Calculated properties

Compound  Symmetry  System  expt.  Method  Remark  Result
Cu3Nb2O8  P-1, #2  calcium incorporated on the copper sublattice (site 1 of 2), 1 in 6  Cu3Nb2O8 (P-1): band gap 2.5 eV (film, 145 nm, 295 K, UV-vis absorption edge)  BEEF-vdW  not the ground state; doubtful  theoretical widest gap near the Fermi level 1.765 eV; theoretical gap between filled and empty levels 0.136 eV
ZrGe2O6  C2/c, #15  -  -  r2SCAN  -  theoretical widest gap near the Fermi level 4.836 eV; theoretical gap between filled and empty levels 4.836 eV
Rb4PbBr6  R-3c  Ga substituting for Pb, 1 in 4  -  HSE06  -  theoretical widest gap near the Fermi level 2.179 eV; theoretical gap between filled and empty levels 1.056 eV; net spin moment of the cell 1 μB; largest spin moment on one atom 0.395 μB
CrI3  P-31m, #162  neutral chromium vacancy, 24-atom cell  undoped CrI3 (C2/m): optical gap 1.14 eV (single crystal, 300 K, transmittance and reflectance)  HSE06+D3(BJ)  -  theoretical widest gap near the Fermi level 1.107 eV; theoretical gap between filled and empty levels 0.000 eV; net spin moment of the cell 12 μB; largest spin moment on one atom 3.223 μB
Tl3BO3  P63/m  neutral O vacancy, 28-atom cell  -  HSE06  -  theoretical widest gap near the Fermi level 1.021 eV; theoretical gap between filled and empty levels 0.401 eV
CdIn2O4  I4_1/amd, #141  vanadium incorporated on the indium sublattice, 1 in 8  -  HSE06  doubtful: the cell isn't fully relaxed  theoretical widest gap near the Fermi level 1.336 eV; theoretical gap between filled and empty levels 1.336 eV; net spin moment of the cell 2 μB; largest spin moment on one atom 1.694 μB
high-pressure clinoenstatite (MgSiO3)  -  carbon incorporated on the silicon sublattice, 1 in 8  undoped MgSiO3 (enstatite, Pbca): band gap 8.8 eV (300 K, normal-incidence specular reflectance)  r2SCAN+rVV10  -  theoretical widest gap near the Fermi level 5.569 eV; theoretical gap between filled and empty levels 5.569 eV
ZnGa4As4S  R3m, #160  -  -  r2SCAN  -  theoretical widest gap near the Fermi level 1.041 eV; theoretical gap between filled and empty levels 1.041 eV
zincblende MgTe  -  gallium incorporated on the magnesium sublattice, 1 in 16  undoped MgTe (F-43m): band gap 3.5 eV (quoted in the Experimental column of Table 1)  HSE06  -  theoretical widest gap near the Fermi level 1.779 eV; theoretical gap between filled and empty levels 0.526 eV; net spin moment of the cell 1 μB; largest spin moment on one atom 0.235 μB
HfZr2S4Se2  P-3m1  -  -  MN12-SX  -  theoretical widest gap near the Fermi level 1.473 eV; theoretical gap between filled and empty levels 1.473 eV
Hg2Zn2S3Se  Pm, #6  neutral sulfur vacancy (site 2 of 3), 32-atom cell  -  GW (G₀W₀@r2SCAN)  -  theoretical widest gap near the Fermi level 1.496 eV; theoretical gap between filled and empty levels 1.496 eV
RbPt2Se3  R-3m, #166  bromine incorporated on the selenium sublattice, 1 in 12  -  r2SCAN  -  theoretical widest gap near the Fermi level 0.541 eV; theoretical gap between filled and empty levels 0.000 eV
CsBeBr3  R3m, #160  neutral cesium vacancy, 35-atom cell  -  r2SCAN  -  theoretical widest gap near the Fermi level 4.974 eV; theoretical gap between filled and empty levels 0.000 eV
grossite (CaAl4O7)  -  hafnium incorporated on the calcium sublattice, 1 in 4  -  HSEsol  doubtful: the moment doesn't fit the electron count, so bands are partly filled on this k-mesh  theoretical widest gap near the Fermi level 5.073 eV; theoretical gap between filled and empty levels 0.000 eV; net spin moment of the cell 0.750 μB; largest spin moment on one atom 0.373 μB
tetragonal PbTiO3  P4mm, #99  vanadium incorporated on the titanium sublattice, 25% V  -  GW (G₀W₀@r2SCAN)  -  theoretical widest gap near the Fermi level 2.071 eV; theoretical gap between filled and empty levels 2.071 eV
Na2ScTlCl6  R3, #146  -  -  r2SCAN  -  theoretical widest gap near the Fermi level 3.821 eV; theoretical gap between filled and empty levels 3.821 eV
Ge6SnSe8  -  neutral selenium vacancy (next to 2 Ge and 1 Sn) in a sheet, 30-atom cell  -  PBEsol  -  theoretical widest gap near the Fermi level 0.790 eV; theoretical gap between filled and empty levels 0.790 eV
Si5Ge4Sn  Cm, #8  carbon incorporated on the tin sublattice, 1 in 5  -  RS-DDH  -  theoretical widest gap near the Fermi level 0.688 eV; theoretical gap between filled and empty levels 0.688 eV
Ga3P2As  P6_3mc, #186  -  -  MN15  -  theoretical widest gap near the Fermi level 3.180 eV; theoretical gap between filled and empty levels 3.180 eV
Cd2Hg3STe4  Cm  neutral Te vacancy (site 4 of 4), 30-atom cell  -  HISS  -  theoretical widest gap near the Fermi level 0.851 eV; theoretical gap between filled and empty levels 0.851 eV
CdZn2STe2  I-4m2, #119  neutral zinc self-interstitial, 30-atom cell  -  M08-HX  -  theoretical widest gap near the Fermi level 3.786 eV; theoretical gap between filled and empty levels 3.786 eV
perovskite KTaO3  -  -  band gap 3.5 eV (powder, diffuse reflectance)  HSE06  -  theoretical widest gap near the Fermi level 3.513 eV; theoretical gap between filled and empty levels 3.513 eV
LaP5  P2_1/m, #11  barium incorporated on the lanthanum sublattice, 16.7% Ba  -  HSE06  doubtful: the result may owe much to the strain of another method's geometry  theoretical widest gap near the Fermi level 0.353 eV; theoretical gap between filled and empty levels 0.000 eV
KCr3S5  C2/m, #12  -  -  HSE06  not the ground state  theoretical widest gap near the Fermi level 1.704 eV; theoretical gap between filled and empty levels 1.704 eV; largest spin moment on one atom 3.074 μB